DFT results

[r2SCAN] Cu5Pd in C2/m: cell volume per atom = 12.1 Å³/atom
[TM] Si2GeSn in R-3m: cell volume per atom = 23.8 Å³/atom
[r2SCAN+rVV10] BiSb2Se4 in Cmcm: cell volume per atom = 27.3 Å³/atom
[r2SCAN] MnAg2Sb2S6 in C2/m: cell volume per atom = 21.1 Å³/atom
[r2SCAN] K14TlY10Sc5S30 in C2/m: cell volume per atom = 24.9 Å³/atom
[r2SCAN+rVV10] MoNbS4 in R3m, at 1.5 gigapascals: cell volume per atom = 18.0 Å³/atom
[HSE06] Ruddlesden-Popper ZrBa2S4: cell volume per atom = 27.8 Å³/atom
[r2SCAN] Ga2MgC2 in P-6: cell volume per atom = 15.4 Å³/atom
[r2SCAN+rVV10] ZrIn3Se6 in P2_1/m: cell volume per atom = 26.3 Å³/atom
[r2SCAN+rVV10] SrHBr3 in Pna2_1: cell volume per atom = 27.6 Å³/atom
[SOGGA11] Pd3Mo in P6_3/mmc: cell volume per atom = 15.1 Å³/atom
[PET-OMAD-S (machine-learned potential)] Sc4PSe3 in Pm-3m, -1% (111) biaxial strain: cell volume per atom = 19.1 Å³/atom
[SevenNet-l3i5 (machine-learned potential)] PtNiTl4Br8 in I4/mmm: cell volume per atom = 36.6 Å³/atom
[vdW-DF3-opt2] holmium nitride in Fm-3m: cell volume per atom = 14.2 Å³/atom [experiment: volume 14.44 Å³/atom (diffraction)]
[r2SCAN] Au8CuPt2 in C2/m: cell volume per atom = 16.6 Å³/atom
[PBEsol] In5Al2As4Bi3 in R3m: cell volume per atom = 30.5 Å³/atom